Computed values

HSE06 hybrid DFT run on ordered Ge₀.₃Si₀.₇ (space group Imm2, No. 44), +0.5% [010] uniaxial strain finished: a-axis length = 3.892 Å, b-axis lattice constant = 3.914 Å, c-axis lattice parameter = 27.49 Å, calculated density = 3.287 g/cm³, average nearest-neighbor distance = 2.378 Å, shortest center-to-vertex distance in the Ge coordination polyhedron = 2.396 Å
r2SCAN+rVV10 run on 4H-SnS2 (space group P63mc), Hf substituting for Sn, 25% Hf finished: a-axis length = 3.653 Å, average bond length at the dopant site (6 nearest neighbors) = 2.547 Å, relative variation of the volume per atom = -0.461 %
r2SCAN meta-GGA run on GeSb₂Se₂Te₂ (space group R-3m, No. 166), pressure: 2 GPa finished: a-axis length = 4.107 Å, c-axis lattice parameter = 37.30 Å, calculated density = 6.667 g/cm³, average nearest-neighbor distance = 2.874 Å, shortest center-to-vertex distance in the Se coordination polyhedron = 2.871 Å, longest Se bond length in the first coordination shell = 3.127 Å
r2SCAN meta-GGA run on LaIr₂SnSb (space group Cmme, No. 67) finished: a-axis length = 6.267 Å, b-axis lattice constant = 6.272 Å, c-axis lattice parameter = 11.04 Å
r2SCAN meta-GGA run on Pt2Ni3Al5 (space group P2/m) finished: a-axis length = 6.511 Å, b-axis lattice constant = 2.995 Å, c-axis lattice parameter = 6.570 Å, calculated density = 9.087 g/cm³, average nearest-neighbor distance = 2.515 Å, conventional unit cell angle β = 90.82 deg
r2SCAN meta-GGA run on InAl₂N₃ (space group I-4m2, No. 119), +3% [110] uniaxial strain finished: a-axis length = 3.263 Å, c-axis lattice parameter = 13.61 Å, calculated density = 4.834 g/cm³, average nearest-neighbor distance = 1.952 Å, shortest center-to-vertex distance in the Al coordination polyhedron = 1.913 Å, longest Al bond length in the first coordination shell = 1.924 Å
r2SCAN meta-GGA run on BaMgAu₂ (space group R-3m, No. 166) finished: a-axis length = 4.718 Å, c-axis lattice parameter = 16.79 Å, calculated density = 8.553 g/cm³, average nearest-neighbor distance = 2.942 Å
r2SCAN meta-GGA run on ordered Sc₀.₇₅Ga₀.₂₅N (space group Pmmm, No. 47), silicon dopant on a nitrogen site (Si_N) (site 4 of 5), 6.25% Si doping finished: a-axis length = 3.218 Å, b-axis lattice constant = 4.385 Å, c-axis lattice parameter = 13.61 Å, average bond length at the dopant site (6 nearest neighbors) = 2.597 Å, relative variation of the volume per atom = 9.671 %
vdW-DF-cx run on sellaite (MgF₂) finished: a-axis length = 4.666 Å, c-axis lattice parameter = 3.080 Å; vs expt.: a = 4.623, c = 3.052 Å (tetragonal, 298 K)
r2SCAN meta-GGA run on tetragonal perovskite BaTiO₃, yttrium dopant on a barium site (Y_Ba), 1 of 8 replaced finished: a-axis length = 3.978 Å, c-axis lattice parameter = 4.014 Å, average bond length at the dopant site (12 nearest neighbors) = 2.771 Å, relative variation of the volume per atom = -2.127 %
r2SCAN meta-GGA run on CaFeNiSi₂ (space group I-4m2, No. 119) finished: a-axis length = 3.884 Å, c-axis lattice parameter = 9.922 Å, calculated density = 4.676 g/cm³, average nearest-neighbor distance = 2.425 Å
r2SCAN meta-GGA run on Pb2GeO4 (space group Pmc21) finished: a-axis length = 6.541 Å, b-axis lattice constant = 8.605 Å, c-axis lattice parameter = 8.579 Å, calculated density = 7.579 g/cm³, average nearest-neighbor distance = 2.045 Å
HSE06 hybrid DFT run on Pb₂Sn₂HgS₅ (space group Cm, No. 8), under biaxial strain of +1.5% in the (001) plane finished: a-axis length = 7.470 Å, b-axis lattice constant = 4.270 Å, c-axis lattice parameter = 16.60 Å, calculated density = 6.353 g/cm³, average nearest-neighbor distance = 2.634 Å, shortest center-to-vertex distance in the S coordination polyhedron = 2.367 Å
r2SCAN meta-GGA run on SrPd₂In (space group Pmma, No. 51), under biaxial strain of +1% in the (001) plane finished: a-axis length = 5.716 Å, b-axis lattice constant = 4.513 Å, c-axis lattice parameter = 7.164 Å, calculated density = 7.463 g/cm³, average nearest-neighbor distance = 2.799 Å, shortest center-to-vertex distance in the Pd coordination polyhedron = 2.683 Å
HSE06 hybrid DFT run on reidite (ZrSiO₄), under biaxial strain of +0.8% in the (001) plane finished: a-axis length = 4.766 Å, c-axis lattice parameter = 10.42 Å, calculated density = 5.146 g/cm³, average nearest-neighbor distance = 1.737 Å, shortest center-to-vertex distance in the Si coordination polyhedron = 1.653 Å, longest Si bond length in the first coordination shell = 1.653 Å; vs expt.: unstrained ZrSiO4 (I41/a): a = 4.776, c = 10.62 Å (diffraction); unstrained ZrSiO4 (reidite, scheelite type, I41/a): density 5.16 g/cm³
PBE0 run on KBaB₅O₉ (space group P2₁/c, No. 14) finished: a-axis length = 6.690 Å, b-axis lattice constant = 14.586 Å, c-axis lattice parameter = 8.584 Å, interaxial angle β = 104.54 deg
DFT (PBE) run on Tl₂TeBr₆ (space group P4/mnc, No. 128) finished: a-axis length = 7.589 Å, c-axis lattice parameter = 11.313 Å; vs expt.: a = 7.468, c = 10.682 Å (diffraction)
r2SCAN+D3(BJ) run on Zr2Pt2SSe7 (space group P3m1), Bi substituting for Se (site 3 of 7), 1 in 21 finished: a-axis length = 3.724 Å, average bond length at the dopant site (3 nearest neighbors) = 2.988 Å, relative variation of the volume per atom = 0.263 %
optB88-vdW run on C15 GdFe₂ finished: a-axis length = 7.254 Å; vs expt.: a = 7.404 Å (MgCu2 type, X-ray diffraction)
MS2 run on Sn₄As₃ (space group R-3m, No. 166) finished: a-axis length = 4.105 Å, c-axis lattice parameter = 36.220 Å; vs expt.: a = 4.087, c = 36.045 Å (X-ray diffraction)
r2SCAN meta-GGA run on Pb₂Nb₂O₃(SeO₃)₄ (space group C2/c, No. 15) finished: a-axis length = 26.686 Å, b-axis lattice constant = 7.062 Å, c-axis lattice parameter = 7.706 Å, interaxial angle β = 94.37 deg
r2SCAN meta-GGA run on MgCd2Zn3S6 (space group Cm), Li substituting for Zn (site 1 of 3), 1 in 9 finished: a-axis length = 14.62 Å, b-axis lattice constant = 3.940 Å, c-axis lattice parameter = 9.499 Å, average bond length at the dopant site (4 nearest neighbors) = 2.437 Å, relative variation of the volume per atom = 0.173 %
r2SCAN meta-GGA run on CaZnGe (space group P6₃/mmc, No. 194) finished: a-axis length = 4.257 Å, c-axis lattice parameter = 8.263 Å
r2SCAN meta-GGA run on PbMgS₂ (space group P3m1, No. 156), pressure: 2 GPa finished: a-axis length = 4.013 Å, c-axis lattice parameter = 7.721 Å, calculated density = 4.558 g/cm³, average nearest-neighbor distance = 2.512 Å, shortest center-to-vertex distance in the Pb coordination polyhedron = 2.726 Å, longest Pb bond length in the first coordination shell = 2.726 Å